Simulation summary

* FeRuS2 (P-4m2): HSE06 computed E_gap 0.00 eV
* TiNb3Fe8 (R3m): r2SCAN + spin-orbit coupling magnetocrystalline energy -0.012 meV per magnetic atom, magnetic polarization J (spin only) 1.17 T
* Pr2SbO5F (P21/c): r²SCAN bulk modulus divided by modulus of rigidity 2.37, longitudinal sound velocity v_L 5.85 km s⁻¹, shear sound velocity 3.04 km s⁻¹, average sound speed v_avg 3.40 km s⁻¹, Debye temp. 428 K, κ_ph,min 1.2 W/m-K
* ScNiCu2 (I4/mmm): r²SCAN DOS(E_F) 0.43 per eV per atom
* cubic Li(100) contact to cubic RuSi(100): r2SCAN+rVV10 with HSE06 band edges (remark: this method failed a lab check: a barrier's change between two metals on one substrate) Φ_Bn 0.428 eV, Φ_Bp 0.268 eV
* Ca8PdAg2 (C2/m): r²SCAN plasma frequency 3.23 eV, Fermi-surface rms average of v_F 3.87 ×10⁵ m/s, ρλ 19.9 ×10⁻¹⁶ Ω m², ω_p,min 3.09 eV, max. plasma freq. 3.35 eV, ρ × λ (best axis) 18.9 ×10⁻¹⁶ Ω m²
* Ni2PdSe6 (C2/m): r2SCAN+rVV10 absorptive part of the interband relative permittivity at 0.5 eV 50, absorptive part of the interband relative permittivity at 0.75 eV 43, absorptive part of the interband relative permittivity at 1 eV 38, absorptive part of the interband relative permittivity at 1.25 eV 36, absorptive part of the interband relative permittivity at 1.5 eV 32, absorptive part of the interband relative permittivity at 2 eV 24
* ZrNF (P21/c): r2SCAN+rVV10 density ρ 5.47 g/cm³, energy relative to competing phases -89 meV atom⁻¹, energy of cohesion 6.78 eV atom⁻¹
* Hf3Rh2Zn3 (P-62m): r²SCAN reflectivity at 450 nm 53 %, reflectivity at 550 nm 51 %, reflectivity at 633 nm 59 %, reflectivity at 650 nm 62 %
* In2AlPAs2 (P-3m1): r2SCAN+SOC computed E_gap 0.00 eV
* BaCuInF7 (C2/c): r2SCAN+U opposite-spin valence band edge below the VBM 0.14 eV, energy separation between the spin-up and spin-down conduction band minima 1.25 eV
* rhombohedral Bi2Te3 (R-3m): r2SCAN+rVV10 volume 35.2 Å³/atom; vs expt.: volume 33.87 Å³/atom (diffraction)